DFT results

With DFT (PBEsol), we obtain for In2 Na2 S1 Se3 [Cm] (remark: doubtful) an ε(0) of 16.8.
With DFT (PBE), we obtain for a (001)-oriented Ag2 Al2 Ba1 surface [I4/mmm] a surface formation energy of 0.71 J m-2.
Calculations on HfWCN [P3m1] with r2SCAN meta-GGA yield a basal-plane ρλ of 10.78 10⁻¹⁶ Ω m² and a (ρλ)_c of 128.1 10⁻¹⁶ Ω m².
Calculations on Bi1 F6 K3 [Fm3̄m] with HSE06 hybrid DFT (remark: without LO-TO splitting) yield a highest Γ-point phonon frequency of 483 1/cm.
Calculations on NaLi2AlF6 [Pc] with HSE06 hybrid DFT yield a theoretical direct band gap of 10.52 eV.
With r2SCAN+rVV10, we obtain for H1 Lu1 O1 Se1 [P4/nmm] an E_f of -2.10 eV per atom.
Calculations on Al1 C1 Ti3 [Pm3̄m] with DFT (PBEsol) yield a Poisson's ratio ν_H in the Hill approximation of 0.227, a longitudinal wave speed c_L in a polycrystal of 8.486 km s⁻¹, a transverse elastic wave velocity in the polycrystal of 5.043 km s⁻¹ and a Debye characteristic temperature from elastic data of 686.4 K. Experiment gives it a Poisson's ratio of 0.25 (powder).
With a Pourbaix diagram (r2SCAN, with tabulated energies of ions and oxides), we obtain for calcite-type AlBO3 [R-3c] (pH: 7) a Pourbaix decomposition energy at pH 7 and 1.23 V of 0.08 eV per atom and a fraction of non-O, non-H atoms dissolved or released as gas at pH 7 and 1.23 V of 50 %.